Computed values

DFT (PBEsol) predicts that Rb2Na3(N3)5 (P-1, #2) has a total magnetic moment per atom of 0.00 μ_B/atom. DFT (r2SCAN) predicts that NaMgHfH5 (sodium magnesium hafnium hydride) (R3m, #160) has a volume of 10.1 A^3/atom. DFT (r2SCAN) gives RbUBe4P4 (rubidium uranium beryllium phosphide) (P4/mmm, #123) a bulk modulus B of 64 GPa. DFT (r2SCAN) predicts that LaAu2Sn (Fm-3m) has a mass density of 11.48 g/cc, an E_hull (compound itself excluded from the hull) of 42 meV/atom, an E_coh per atom of 4.25 eV per atom and a total density of states (TDOS) at EF of 0.38 per eV per atom. DFT (PBEsol) gives zinc blende ZnS (F-43m, #216) (at p = 12 GPa) a volume of 17.1 A^3/atom. Measurements on ZnS (F-43m) at ambient pressure find a volume of 19.84 Å³/atom (diffraction). r²SCAN+rVV10 predicts that PuCl2 (P42/mnm) has a volume of 30.3 A^3/atom. DFT (PBE) predicts that MoIr3Al4 (Im-3m) has a calculated band gap of 0.00 eV. RPBE predicts that SnSi3 (P3m1) (remark: doubtful: the gap is so narrow that the bands may be crossed or inverted) has a calculated band gap of 0.03 eV. DFT (PBE) predicts that Cs2BaEuI6 (R3) has a calculated min. direct gap of 1.25 eV. r²SCAN+rVV10 gives Cs2TlSbCl6 (C2/m) a formation energy from the elements of -1.65 eV per atom. r²SCAN+rVV10 predicts that NaCaC8 (sodium calcium carbide) (Cmmm, #65) has a total magnetic moment per atom of 0.00 μ_B/atom. DFT (r2SCAN) gives EuRu2Ge2 (europium ruthenium germanide) (I4/mmm, #139) a maximum on-site magnetic moment of 6.75 Bohr magnetons, a magnetic polarization J of 0.87 T, a magnitude of the spin polarisation P at the Fermi energy of 50 % and an energy of the lowest non-ferromagnetic order relative to the ferromagnetic state of 18 meV per magnetic atom.